Formula & Symmetry & Case & measured & Method & Result \\
\hline
CuMoNbTi & #47 & - & - & DFT (r2SCAN) & cell parameter a 3.234 Å; cell parameter along the b axis 5.966 Å; lattice parameter c 12.86 Å; crystallographic density Dx 8.040 g cm⁻³; average nearest-neighbour interatomic distance 2.710 Å; shortest bond length from Ti to its first coordination sphere 2.682 Å \\
orthorhombic K3SbS4 & - & - & a = 10.712, b = 11.289, c = 7.705 Å (diffraction, on the paper's own axes) & AM05 & cell parameter a 10.788 Å; cell parameter along the b axis 11.481 Å; lattice parameter c 7.760 Å \\
Ca2LaAuTe4 & P2/m & - & - & DFT (r2SCAN) & cell parameter a 7.800 Å; cell parameter along the b axis 4.500 Å; lattice parameter c 7.926 Å; crystallographic density Dx 5.947 g cm⁻³; average nearest-neighbour interatomic distance 3.091 Å; cell angle beta (conventional cell) 111.6 degrees \\
Al2Zn9Sc3 & #12 & Zr_Sc (12-fold site), substituted fraction x = 1/6 & - & DFT (r2SCAN) & cell parameter a 12.75 Å; cell parameter along the b axis 9.199 Å; lattice parameter c 4.081 Å; mean distance between the dopant and its 12 nearest neighbours 3.056 Å; ΔV/V (per-atom volumes) -0.212 % \\
Al3V2 & #12 & - & - & DFT (r2SCAN) & cell parameter a 9.144 Å; cell parameter along the b axis 3.382 Å; lattice parameter c 6.420 Å; crystallographic density Dx 4.235 g cm⁻³; average nearest-neighbour interatomic distance 2.601 Å; cell angle beta (conventional cell) 133.8 degrees \\
TlKSe2 & #140 & - & - & DFT (r2SCAN) & cell parameter a 8.143 Å; lattice parameter c 7.135 Å; crystallographic density Dx 5.636 g cm⁻³; average nearest-neighbour interatomic distance 2.897 Å; average distance d_avg from Se to the 2 nearest atoms 2.699 Å \\
ordered HfPtSe3.5Te0.5 & #156 & at a pressure of 4 GPa & - & r2SCAN+rVV10 & cell parameter a 3.737 Å; lattice parameter c 21.83 Å; crystallographic density Dx 8.979 g cm⁻³; average nearest-neighbour interatomic distance 2.592 Å; shortest bond length from Se to its first coordination sphere 2.500 Å; maximum first-shell bond length around selenium 2.660 Å \\
inverse perovskite InTi3N & - & - & a = 4.19 Å (powder), density = 6.15 g/cm³ (cubic, X-ray density) & DFT (r2SCAN) & cell parameter a 4.187 Å; crystallographic density Dx 6.162 g cm⁻³; average nearest-neighbour interatomic distance 2.267 Å \\
hexagonal GaTe & #194 & - & a = 4.06, c = 16.96 Å (GaS type); GaTe (monoclinic, C2/m): density = 5.44 g/cm³ & r2SCAN+D3(BJ) & cell parameter a 4.068 Å; lattice parameter c 17.01 Å; crystallographic density Dx 5.376 g cm⁻³; average nearest-neighbour interatomic distance 2.544 Å; shortest bond length from Te to its first coordination sphere 2.664 Å; maximum first-shell bond length around tellurium 2.664 Å \\
SnIn3Au3 & #148 & - & - & DFT (r2SCAN) & cell parameter a 8.214 Å; lattice parameter c 17.39 Å; crystallographic density Dx 10.34 g cm⁻³; average nearest-neighbour interatomic distance 2.784 Å; separation of the closest pair of atoms 2.772 Å \\
AuNb2C & #194 & under biaxial strain of +2% in the (11-20) plane & unstrained AuNb2C (P63/mmc): a = 3.175, c = 14.062 Å (powder, X-ray diffraction) & DFT (r2SCAN) & cell parameter a 3.196 Å; lattice parameter c 14.10 Å; crystallographic density Dx 10.72 g cm⁻³; average nearest-neighbour interatomic distance 2.371 Å; shortest bond length from Nb to its first coordination sphere 2.175 Å; maximum first-shell bond length around niobium 2.208 Å \\
r-Al2Ti & - & under biaxial strain of +1.5% in the (001) plane & unstrained Al2Ti (I41/amd): density = 3.512 g/cm³ (X-ray density); unstrained Al2Ti (r-Al2Ti, HfGa2 type, I41/amd): a = 3.971, c = 24.313 Å & DFT (r2SCAN) & cell parameter a 4.008 Å; lattice parameter c 23.93 Å; crystallographic density Dx 3.518 g cm⁻³; average nearest-neighbour interatomic distance 2.734 Å; shortest bond length from Ti to its first coordination sphere 2.738 Å; maximum first-shell bond length around titanium 3.011 Å \\